Q: What does r2SCAN give for a B–Sc defect pair (B(Al)–Sc(Al)) in AlN?
A: The binding energy (positive if they attract) (B_Al(+1) + Sc_Al(0) → B_Al–Sc_Al(+1)) is 0.45 eV and the binding energy (positive if they attract) (B_Al(0) + Sc_Al(0) → B_Al–Sc_Al(0)) is 0.13 eV.

Task: estimate the DD-RSH-CAM result for interstitial H in Be2Te7Cl6 (space group Pnnm) (remark: further charges may be stable).
Answer: transition level above valence band (+1/-1) 1.12 eV and transition level below conduction band (+1/-1) 0.95 eV

Task: estimate the r²SCAN+rVV10 result for the hexagonal Ti2GaC(0001)/tantalum nitride (10-11) [P-6m2] interface.
Answer: work of separation 4.26 J/m², shortest distance across 2.50 Å and contact potential 0.46 eV

Q: What does r2SCAN give for rhombohedral RuRh2Pd (space group R-3m, rhombohedral)?
A: The mean Bader charge (Ru) is 0.18 e, the mean Bader charge (Rh) is -0.05 e and the mean Bader charge (Pd) is -0.09 e.

Q: What does r2SCAN give for monoclinic AgCuF4 (space group P21/c, monoclinic)?
A: The net moment is 0.00 μB per atom.

Task: estimate the r2SCAN result for FeB-type HfSi.
Answer: volume 16.9 Å³ per atom
Measurements on it find a volume of 16.97 Å³/atom (diffraction).

Task: estimate the r2SCAN result for Ca7Ag2Au2 (space group Imm2).
Answer: mean Bader basin volume (Ca) 17.4 Å³, mean Bader basin volume (Ag) 51.8 Å³ and mean Bader basin volume (Au) 50.0 Å³

Task: estimate the r2SCAN result for monoclinic BaLa2BeS5 (space group P21/c, monoclinic).
Answer: mean Bader basin volume (Ba) 25.5 Å³, mean Bader basin volume (La) 20.6 Å³, mean Bader basin volume (Be) 1.9 Å³ and mean Bader basin volume (S) 28.2 Å³

Task: estimate the LDA result for Ti3Mo (space group Cmcm) (remark: doubtful: it includes the strain energy of another functional's geometry).
Answer: energy relative to the Immm structure 22.79 meV/atom

Q: What does r2SCAN give for hexagonal Ba3As2P (space group P-62m, hexagonal)?
A: The hole mass (harmonic mean over directions) is 0.772 m_e.

Q: What does r2SCAN give for ScNi2Si (space group P63/mmc)?
A: The elastic constant (C11) is 300 GPa, the elastic constant (C12) is 121 GPa, the elastic constant (C13) is 82.9 GPa, the elastic constant (C33) is 209 GPa and the elastic constant (C44) is 72.6 GPa.

Task: estimate the r2SCAN result for monoclinic Rb2VSe3 (space group C2/m, monoclinic).
Answer: Curie Weiss temperature -308 K

Q: What does r²SCAN+U give for orthorhombic Ba4FeTaO8 (space group Cmmm, orthorhombic)?
A: The sizes of spin moments (with spin-orbit coupling, Fe) is 4.00 μB.

Q: What does r²SCAN with HSE06 band edges give for Ag2CO3 (space group P21/m)?
A: The n type limit below conduction band is 0.55 eV.

Task: estimate the r2SCAN result for cubic Nb6NiRu (space group Pm-3, cubic).
Answer: shear modulus 82.7 GPa, Young's modulus 219 GPa, Poisson ratio 0.32, density 8.93 g/cm³, hydrostatic bulk modulus 205 GPa and universal anisotropy index 0.64

Task: estimate the r2SCAN result for hexagonal ordered Hf0.25Ti0.75B2 (space group P6/mmm, hexagonal).
Answer: share of the positive part of the expansion at 300 K that modes with a negative Grüneisen parameter cancel, by r2SCAN 0.00 % and mean linear thermal expansion at 300 K in the full quasi-harmonic approximation by r2SCAN 5.3 10⁻⁶/K

Q: What does PBEsol+DMFT give for orthorhombic MgV2O5 (space group Cmcm, orthorhombic)?
A: The largest lasting moment of a d shell in the paramagnet is 1.016 μB and the largest instantaneous moment of a d shell is 1.593 μB.

Task: estimate the evGW@r²SCAN result for orthorhombic GeSiCSn (space group I212121, orthorhombic).
Answer: theoretical smallest direct gap 1.207 eV

Q: What does r2SCAN give for cubic AlTa7N8 (space group Fm-3m, cubic) (remark: metallic, and in good metals electrons carry most of the heat)?
A: The bulk over shear modulus is 2.62, the longitudinal sound speed is 6.02 km/s, the transverse sound speed is 3.02 km/s, the mean sound speed is 3.39 km/s, the Debye temperature is 463 K and the minimum lattice thermal conductivity is 1.4 W/(m K).

Q: What does r2SCAN give for orthorhombic MgAl2O4 (space group Imma, orthorhombic)?
A: The elastic constant (C44) is 170 GPa, the elastic constant (C55) is 160 GPa and the elastic constant (C66) is 91.1 GPa.

Q: What does r2SCAN give for triclinic Na2ZnPbSn4 (space group P1, triclinic)?
A: The bulk modulus is 37 GPa.

Task: estimate the r²SCAN+rVV10 result for the cubic Laves phase YPt2(110)/trigonal Sb2Te(0001) interface.
Answer: work of separation 1.71 J/m², shortest distance across 2.58 Å and contact potential 0.16 eV

Q: What does r2SCAN give for Y6AgSe5 (space group C2/m)?
A: The mean Bader basin volume (Ag) is 35.4 Å³, the mean Bader basin volume (Y) is 16.3 Å³ and the mean Bader basin volume (Se) is 31.9 Å³.

Q: What does B3LYP give for trigonal InGa5As6 (space group P3m1, trigonal) (at the lattice parameters of InGa5P6)?
A: The theoretical band gap is 1.69 eV.